[r2SCAN meta-GGA] 2H-WSe2 [P63/mmc], N on Se's site next to Ta on W's site: charge-state transition level (-1/0) referenced to the VBM = 0.26 eV, charge-state transition level (-2/-1) referenced to the VBM = 0.69 eV
[r2SCAN meta-GGA] amorphous Co-B (31 at.% B, balance Co) (remark: a learned potential made the glass): material density = 8.04 g/cm³
[DFT (PBEsol)] cubic AlSb, (111)-plane biaxial strain: +2%: V/N = 30.0 Å³ per atom; vs experimental value: unstrained AlSb (F-43m): volume = 28.86 Å³/atom (diffraction)
[rev-vdW-DF2] ZnIn2S4 [P63mc]: lattice constant a = 3.897 Å, c-axis length = 24.63 Å, D_calc = 4.339 g/cm³, mean nearest-neighbor separation = 2.459 Å; vs experimental value: a = 3.85, c = 24.68 Å (polytype IIb, 300 K); ZnIn2S4 ((III)a layered polytype, R3m): density = 4.42 g/cm³